Compound & Symmetry & System & experiment & Method & Remark & Result \\
\hline
TaV$_2$Mn$_3$ & P4/mmm & Vac$_\text{V}^{0}$, 24-atom cell, from the pure elements & - & r2SCAN+rVV10 & doubtful & defect formation enthalpy ΔH$_f$ 3.15 eV \\
La$_2$Au$_2$Sb & P4/mbm & - & - & r2SCAN+rVV10 & - & N(E$_F$) 0.44 per eV per atom \\
HfSnSe$_4$ & P2/m & - & - & r2SCAN+rVV10 & - & N(E$_F$) 0.12 per eV per atom \\
Ru$_2$ZnSb & Fm-3m & - & - & r2SCAN meta-GGA & - & CIELAB lightness L* 76; a* coordinate in CIELAB color space -8; CIE 1976 b* coordinate 2; CIELAB chroma 8 \\
hcp Ru & P63/mmc & - & volume 13.57 Å³/atom (diffraction) & r2SCAN meta-GGA & - & average volume per atom 13.5 Å³/atom \\
MoO2Br2 & Cc & - & - & GW (G₀W₀@r2SCAN) & - & calculated minimum direct band gap 2.84 eV; quasiparticle renormalization factor Z at the VBM 0.71; Z$_{CBM}$ 0.73; calculated fundamental gap including spin–orbit effects 2.70 eV; calculated spin-orbit-corrected direct band-gap energy 2.72 eV \\
C$_{18}$H$_{34}$MgN$_4$O$_{14}$ & P-1 & - & - & HSE06 hybrid DFT & - & calculated minimum direct band gap 4.25 eV; calculated fundamental gap including spin–orbit effects 4.17 eV \\
Na2TeO4 & I-42m & - & - & DFT-LDA & - & modulus of rigidity (Hill average) 4.78 GPa; isotropic Young's modulus in the Voigt–Reuss–Hill (VRH) scheme 13.47 GPa; second-order elastic constant C$_{11}$ 49.24 GPa; second-order elastic constant C$_{12}$ 29.30 GPa; second-order elastic constant C$_{13}$ 23.37 GPa \\